* La12Ir6In [Im-3, #204]: r²SCAN volume 30.0 Å³ per atom
* Ba2ZnAl4Si3 [P-4m2, #115]: r²SCAN volume 21.8 Å³ per atom
* La8ScMg2 [C2/m, #12]: r²SCAN volume 33.9 Å³ per atom
* Ag47SbS24 [Amm2, #38]: r2SCANh volume 20.9 Å³ per atom
* CoPdO4 [P21/c]: r2SCAN+U volume 9.5 Å³ per atom
* Au2CuAgIn4Te8 [Amm2, #38]: N12 volume 32.3 Å³ per atom
* CdSe [R3m, #160]: PET-MAD-S 1.6 (machine-learned potential) volume 28.9 Å³ per atom [expt.: CdSe (P63mc): volume = 28.05 Å³/atom (diffraction)]
* Y3Zn2Al [P-3m1, #164]: r2SCAN+rVV10 volume 22.7 Å³ per atom